Simulation summary

HSE06 hybrid DFT run on Al2VO4 (C2, no. 5) finished: volume = 9.5 Å³/atom
r2SCAN+U run on Rb2NaPuBr6 (P21/c) finished: volume = 35.9 Å³/atom
r2SCAN meta-GGA run on LiBaGaN2 (C2/m) finished: volume = 14.3 Å³/atom
r2SCAN meta-GGA run on Ni4RhPt4 (I4/mmm, no. 139) finished: volume = 13.3 Å³/atom
PBE0 run on rhombohedral Bi finished: volume = 36.2 Å³/atom; vs experimental value: volume 35.38 Å³/atom (diffraction)
r2SCAN meta-GGA run on IrO2 (Pa-3, no. 205), +3% (001) biaxial strain finished: volume = 10.1 Å³/atom; vs experimental value: unstrained IrO2 (P42/mnm): volume 10.68 Å³/atom (diffraction)
r2SCAN meta-GGA run on NiRhF6 (R-3, no. 148) finished: volume = 11.8 Å³/atom
r2SCAN meta-GGA run on Li2Ta4O11 (R-3c) finished: volume = 12.0 Å³/atom
PBEsol+D3 run on O (P4_12_12, no. 92) finished: volume = 15.6 Å³/atom
r2SCAN+rVV10 run on GeAsS3 (C2/m) finished: volume = 22.8 Å³/atom
DFT-LDA run on Al4N3P (Pmm2, no. 25) finished: volume = 12.0 Å³/atom
r2SCAN meta-GGA run on MnPtNi2 (I-4m2, no. 119) finished: volume = 12.7 Å³/atom